First-principles data

formula  space group  system  theory  V/N [A^3/atom]  experiment
tin (Sn)  Pm-3n  -  OFR2  27.0  Sn (I41/amd): volume = 27.05 Å³/atom (diffraction)
Nb-Mo-Ru compound Nb3MoRu2  Cmmm  -  r²SCAN  16.0  -
NbCu3Po4  P-43m  -  r2SCAN+rVV10  27.5  -
Cs2Ge2S5  C2/c  -  r2SCAN+rVV10  31.1  volume = 31.46 Å³/atom (294 K, diffraction)
Zr2BeAs (zirconium beryllium arsenide)  P2_1/m  -  r²SCAN  17.0  -
Nb4GaGe (niobium gallium germanide)  P4/mcc  -  r²SCAN  17.0  -
CdMgSTe  Pmm2  -0.75% biaxial strain in the (100) plane  TM  28.1  -
W3CAs  Cmcm  -  r2SCAN+SOC  13.7  -
La2RhGe (lanthanum rhodium germanide)  Amm2  -  PET-OMat-S (machine-learned potential)  25.6  -
Pb7C2 (lead carbide)  P2_1/m  -  r²SCAN  27.7  -
Ba3Sb2O8  R-3m  +2.4% biaxial strain in the (0001) plane  PBEsol+D3  17.5  -
Y2TeS2  Pnma  -  HSE06  24.1  -
Ca4UON4  I4/m  -  r²SCAN  14.7  -
samarium aluminate (SmAlO3)  Pnma  -  rVV10  10.9  volume = 10.46 Å³/atom (diffraction)
Zr5BiAs2 (zirconium bismuth arsenide)  I4/mcm  -  r²SCAN  20.8  -
InAl2N3 (indium aluminum nitride)  P6_3mc  -  r²SCAN  12.1  -